Simulation summary

Formula; Space group; Functional; B0 [GPa]; observed
Mg2GeO4; Pnma; r2SCAN+U; 123; bulk modulus = 124.6 GPa (powder, synchrotron XRD in a diamond-anvil cell)
TiAl2; I41/amd; r²SCAN; 118; -
Cd3SiO5; No. 160; r²SCAN; 133; -
Mo-W-Ru compound Mo3W2Ru; No. 123; GGA-PBEsol; 296; -
Cd3Zn2SeTe4; I-4m2; MACE-MPA-0 (machine-learned potential); 40; -
Zr2Mn2YLi3N6; No. 7; r²SCAN; 145; -
ThZn2K2Se3S2; No. 63; r²SCAN; 25; -
Ca5YMg4; Pmmm; r²SCAN; 27; -
rock salt RbI; -; r2SCAN+rVV10; 13; bulk modulus = 10.6 GPa (300 K)
Al2GaP2Sb; No. 119; GGA-PBEsol; 72; -
YbGa2N2; P63/mmc; r²SCAN; 137; -
rubidium bismuth oxide (RbBiO2); No. 15; r²SCAN; 28; -
alpha-Mg2P2O7; -; r²SCAN; 119; -
molybdenum iron germanide (Mo2Fe3Ge); No. 166; r²SCAN; 206; -
Y5Ru3; P4/mmm; r²SCAN; 69; -
silver niobium selenide (Ag3NbSe4); No. 215; r2SCAN+rVV10; 24; -